{"formula": "MgGeO3", "sg": "R3c", "xc": "r²SCAN", "volume [Å³ per atom]": 9.4, "experiment": "MgGeO3 (C2/c): volume 10.88 Å³/atom (293 K, diffraction)"}
{"formula": "CaFe2O4-type SrY2O4", "case": "Y self-interstitial", "xc": "r²SCAN with HSE06 band edges", "remark": "further charges may be stable", "transition level above valence band (+3/+2) [eV]": 4.48, "transition level below conduction band (+3/+2) [eV]": 0.83, "transition level above valence band (+2/0) [eV]": 4.61, "transition level below conduction band (+2/0) [eV]": 0.70}
{"formula": "MgSc2HfO", "sg": "P4/mmm", "xc": "r²SCAN", "density [g/cm³]": 5.779, "mean distance to the nearest neighbour [Å]": 2.407, "lattice constant a [Å]": 4.488}
{"formula": "W3Mo", "sg": "Cmmm", "xc": "r²SCAN", "bulk modulus [GPa]": 309}
{"formula": "RhPd3Si2", "sg": "Pmc21", "xc": "r²SCAN", "mean interband ε2 from 800 to 2500 nm": 29}
{"formula": "RbKSnCl4", "sg": "I4mm", "xc": "HSE06", "calculated least direct gap [eV]": 2.02, "calculated band gap with spin-orbit coupling [eV]": 1.83, "calculated least direct gap with spin-orbit coupling [eV]": 1.83}
{"formula": "vanadium (110) contact to single-layer molybdenum disulfide", "xc": "r²SCAN+rVV10", "remark": "the sheet didn't stay whole", "unrelaxed work of separation [J/m²]": 2.445, "spacing [Å]": 2.013, "work function of the contact [eV]": 4.937, "change of vacuum level on adding the sheet [eV]": 0.051}
{"formula": "Hf2VFe3", "sg": "R-3m", "xc": "r²SCAN", "shear modulus [GPa]": 82.3, "Young's modulus [GPa]": 205, "Poisson ratio": 0.25, "density [g/cm³]": 10.7, "hydrostatic bulk modulus [GPa]": 134, "universal anisotropy index": 0.18}
{"formula": "Cu4GaAl", "sg": "C2/m", "xc": "r²SCAN", "elastic constant (C46) [GPa]": 0.7}
{"formula": "TlHgI", "sg": "P4/nmm", "xc": "HSE06", "calculated least direct gap [eV]": 1.56, "calculated band gap with spin-orbit coupling [eV]": 0.34, "calculated least direct gap with spin-orbit coupling [eV]": 1.35}
{"formula": "Sr2MgGa3Ge4", "sg": "P-4m2", "xc": "r²SCAN", "colour CIELAB (L*)": 77, "colour CIELAB (a*)": -2, "colour CIELAB (b*)": -5, "colour CIELAB (C*)": 6}
{"formula": "Zr3Ni4Bi2Sb2", "sg": "Fmm2", "case": "Ta on the Zr site (site 2 of 2), 1-in-9 replacement", "xc": "SOGGA11", "calculated widest gap near the Fermi level [eV]": 0.473, "calculated gap between filled and empty levels [eV]": 0.000}
{"formula": "NaGd(NH2)4", "sg": "C2/c", "xc": "r²SCAN", "distance to the next valence band of its spin [eV]": 0.02}
{"formula": "TaNbCo4", "sg": "P-6m2", "case": "neutral antisite Co on the Nb sublattice, 36 atoms per supercell, pure elements as reference", "xc": "PBEsol", "formation energy [eV]": 0.52}
{"formula": "Nb14RhSn", "sg": "Cmmm", "xc": "r²SCAN", "mean Bader basin volume (Nb) [Å³]": 17.5, "mean Bader basin volume (Rh) [Å³]": 20.6, "mean Bader basin volume (Sn) [Å³]": 21.6}
{"formula": "a-O-Ti (33.3 at.% Ti, balance O)", "case": "Bi on the Ti site", "xc": "HSE06", "remark": "this method failed its lab check; a learned potential made the glass; the carrier often lies away from the defect", "standard deviation over sites of the transition level above valence band (-1/-2) [eV]": 0.10}
{"formula": "Li2YBiTe4", "sg": "P2/m", "xc": "PET-OMat-S (machine-learned potential)", "lowest optical phonon at the zone centre (negative if imaginary) [cm⁻¹]": 33.18}
{"formula": "Ba2Au4In3Ge", "sg": "P-4m2", "xc": "r²SCAN", "volume [Å³ per atom]": 25.6}
{"formula": "Ho2Mg3Ni2", "sg": "Cmmm", "xc": "r²SCAN", "remark": "4f moments left out", "magnetic moment [μB per atom]": 0.00}
{"formula": "Np2O2Br5", "sg": "C2/m", "xc": "r²SCAN+U", "magnetisation [T]": 0.22, "spin polarisation at Fermi level [%]": 100}
{"formula": "Rb3CuO2", "sg": "P21/c", "case": "holes in the valence band", "xc": "HSE06+SOC", "remark": "The holes are so heavy that they may hop rather than move in bands, which the calculation assumes", "highest power factor over relaxation time (300 K) [×10¹⁰ W/(m K² s)]": 2.0, "highest power factor over relaxation time (600 K) [×10¹⁰ W/(m K² s)]": 2.0, "highest power factor over relaxation time (900 K) [×10¹⁰ W/(m K² s)]": 1.8}
{"formula": "Rh6B3As", "sg": "P21/m", "xc": "r²SCAN", "formation energy [eV per atom]": -0.36}
{"formula": "Ag2Cu2BiSb", "sg": "P-4m2", "xc": "r²SCAN-L", "volume [Å³ per atom]": 20.6}
{"formula": "SrMg2AuZn", "sg": "I4mm", "xc": "r²SCAN", "width of hyperbolic range [eV]": 0.00, "mean interband ε2 from 800 to 2500 nm": 29}